{"compound": "Ag4 Ba2 Ge3 Sn1", "space_group": "P-4m2, #115", "method": "r²SCAN", "states at Fermi level with spin-orbit coupling [per eV per atom]": 0.44}
{"compound": "C2 S1 Ti4 Zn1", "space_group": "P-6m2, #187", "method": "r²SCAN", "density [g/cm³]": 4.949, "mean distance to the nearest neighbour [Å]": 2.264, "lattice constant a [Å]": 3.127, "lattice constant c [Å]": 12.40, "mean distance from the Ti site to its 3 nearest neighbours [Å]": 2.132}
{"compound": "cobalt monoboride", "space_group": "Pnma, #62", "method": "GGA-PBEsol", "volume [Å³/atom]": 7.5, "measured": "volume 7.86 Å³/atom (diffraction)"}
{"compound": "SrCaAu3", "space_group": "Cmcm", "method": "r²SCAN", "formation energy [eV/atom]": -0.82}